[TM] BiSnIn2Au(11-20) (space group P3m1, No. 156), thickness t = 6.8 Å (remark: doubtful: it includes the strain energy of another functional's geometry): E_surf = 0.55 J/m2
[DFT-HSE06] scrutinyite-type SnO2: theoretical minimum direct band gap = 3.13 eV, theoretical band-gap energy (incl. SOC) = 3.14 eV [lab value: SnO2 (Pbcn): band gap 3.74 eV (film, optical transmission)]
[DFT-r2SCAN] In4SnBi (space group Pmmn): average Bader volume per In atom = 26.3 Å³, average Bader volume per Sn atom = 29.2 Å³, average Bader volume per Bi atom = 32.9 Å³
[r2SCAN+rVV10] OsOCl4 (space group P21/c, No. 14): cohesive energy including spin-orbit coupling = 3.41 eV per atom
[DFT-r2SCAN] Nb6WC2N5 (space group P1), neutral N vacancy (site 3 of 5), 28-atom cell: mean outward displacement of first-shell atoms from the defect site = 0.023 Å, maximum displacement of a host atom from its unrelaxed position = 0.028 Å
[PET-MAD-S 1.6 (machine-learned potential)] Sr2SbSnAs (space group P21/m, No. 11) (remark: without LO-TO splitting): maximum zone-center phonon frequency (no LO-TO splitting) = 199 cm-1
[DFT-r2SCAN] Na2Pb(BO3)2 (space group R-3): V/N = 11.3 Å^3/atom
[r2SCAN+rVV10] Na2Pb2US6 (space group C2/m): C46 = 4.6 GPa
[r2SCAN+U] LiMnBO3 (space group P-6), at 600 K: lattice contribution to the thermal conductivity parallel to a = 3.0 W/(m K), lattice contribution to the b-axis thermal conductivity = 3.0 W/(m K), κL along c = 7.2 W/(m K)
[DFT-r2SCAN] Zn3Nd2Ge6 (space group Cmcm, No. 63): reflectance at 450 nm = 58 %, reflectance at 550 nm = 55 %, reflectance at 633 nm = 54 %, reflectance at 650 nm = 55 %
[DFT-r2SCAN] SrIrIn (space group C2/m): electronic density of states at the Fermi level N(EF) = 0.68 per eV per atom
[DFT-r2SCAN] Al2Fe3Si4 (space group Cmcm, No. 63): RMS atomic displacement (Si, a axis, 298 K) = 0.060 Å, rms displacement of Si along the b axis at 298 K = 0.063 Å, rms displacement of Si along c at 298 K = 0.077 Å
[sX-LDA] InGaBP3 (space group P63mc), -1% biaxial strain in the (0001) plane: theoretical min. direct gap = 0.283 eV
[r2SCAN+U] Sr2CuB2O6 (space group C2/m, No. 12): average spin moment per Cu atom including induced moments = 1 μB
[the study of doping limits (r2SCAN+rVV10, against HSE06's band edges)] TmCuS2 (space group Pnma): n-type doping limit below the conduction band minimum = 1.29 eV, VBM-referenced Fermi energy at the hole-doping limit = 0.31 eV
[r2SCAN+rVV10] Mg2AgRb3Cl8 (space group P-3m1, No. 164): mean Bader effective charge QB of Rb = 0.89 e, mean Bader effective charge QB of Ag = 0.64 e, mean Bader effective charge QB of Mg = 1.71 e, mean Bader effective charge QB of Cl = -0.84 e
[r2SCAN with HSE06 band edges] ilmenite-type NbLiO3 (space group R-3, No. 148), V_Nb: (3+/2+) charge transition level above the VBM = 0.91 eV, (3+/2+) charge transition level below the CBM = 4.59 eV
[MN15-L] Ti2PbCaO6 (space group Amm2, No. 38): theoretical min. direct gap = 3.055 eV
[DFT-r2SCAN] La10Ge3Sb3 (space group P-62m, No. 189): Curie point = 317 K, mean-field transition temperature TMF = 609 K, Curie–Weiss θ = 551 K, magnon energy bandwidth = 1050 meV
[DFT-r2SCAN] IrMn2Hf3 (space group P4/mmm, No. 123): V/N = 16.2 Å^3/atom
[r2SCAN+U] UCs3Cl6 (space group P21/c, No. 14): theoretical E_gap = 2.48 eV
[DFT-r2SCAN] IrRhMoNb (space group Pmmm, No. 47): N(EF) including spin-orbit coupling = 0.74 per eV per atom
[DFT-r2SCAN] Ba3Si2B6O16 (space group P-1, No. 2): minimum boron–oxygen bond distance d_min = 1.33 Å, minimum silicon–oxygen bond distance d_min = 1.62 Å, minimum barium–oxygen bond distance d_min = 2.68 Å
[MACE-MPA-0+D3(BJ) (machine-learned potential)] Bi5SbS2Te7 (space group Cm, No. 8), 2D slab, 2-layer: cleaving energy = 0.44 J/m2